Calculated properties

Within r2SCAN, tetragonal Ca<sub>2</sub>Pd<sub>3</sub>CuAs<sub>4</sub> (P-4m2, No. 115) is found to have an E_above_hull of 50 meV per atom, an E<sub>coh</sub> of 3.91 eV per atom, a density of states at the Fermi energy of 0.31 per eV per atom, a bare electronic specific heat coefficient γ of 7.3 mJ/(mol K²) and a ρ of 6.73 g/cc. orthorhombic Co<sub>5</sub>GaC<sub>2</sub> (Immm, No. 71) (-0.5% biaxial strain in the (001) plane) was studied in PBEsol+DMFT, where its Sommerfeld parameter γ equals 25.304 mJ/(mol K²). In the lab, PtS (P42/mmc) shows a standard entropy of 55.06 J/(mol K) (298.15 K, third-law entropy from heat capacity). Within r2SCAN, cooperite (platinous sulfide) (PtS) is found to have an entropy at 298.15 K of 55.82 J/(mol K). Within r2SCAN, tetragonal Y<sub>2</sub>HfSi<sub>2</sub> (P4/mbm, No. 127) is found to have an E_above_hull of 103 meV per atom, an E<sub>coh</sub> of 5.51 eV per atom, a density of states at the Fermi energy of 0.75 per eV per atom, a bare electronic specific heat coefficient γ of 8.80 mJ/(mol K²), a ρ of 6.25 g/cc and a ΔH<sub>f</sub> (incl. SOC) of -0.724 eV per atom. monoclinic Li<sub>6</sub>H<sub>5</sub>F (C2/m, No. 12) was studied in PBEsol (remark: doubtful), where its mean coefficient of linear thermal expansion at room temperature equals 28.45 ppm/K, its mode-averaged Grüneisen parameter at room temperature equals 1.189, its C<sub>p</sub>(300 K) equals 179.2 J/(mol K) and its entropy at 298.15 K equals 125.3 J/(mol K). Within r2SCAN+rVV10, monoclinic MnAuTe<sub>2</sub> (P2<sub>1</sub>/m, No. 11) is found to have an E_above_hull of 108 meV per atom, an E<sub>coh</sub> of 3.29 eV per atom, a density of states at the Fermi energy of 0.31 per eV per atom, a bare electronic specific heat coefficient γ of 2.92 mJ/(mol K²), a ρ of 7.54 g/cc and a ΔH<sub>f</sub> (incl. SOC) of -0.204 eV per atom. Within r2SCAN+rVV10, glassy ZrO<sub>2</sub>-Bi<sub>2</sub>O<sub>3</sub>-PbO (molar ratio 58.8:17.6:23.5) (remark: a learned potential made the glass) is found to have a S<sub>vib</sub>(300 K) of 2.98 k_B per atom and a vibrational zero-point energy of 57.1 meV per atom. Within r2SCAN, Ni<sub>2</sub>In with 4 of 8 In atoms replaced by Al (remark: it fails the test of stability) is found to have a volumetric change from elements to compound of -12.2 %, an enthalpy of formation from the elements of -0.276 eV/atom and an energy above the convex hull of competing phases of 0.082 eV/atom.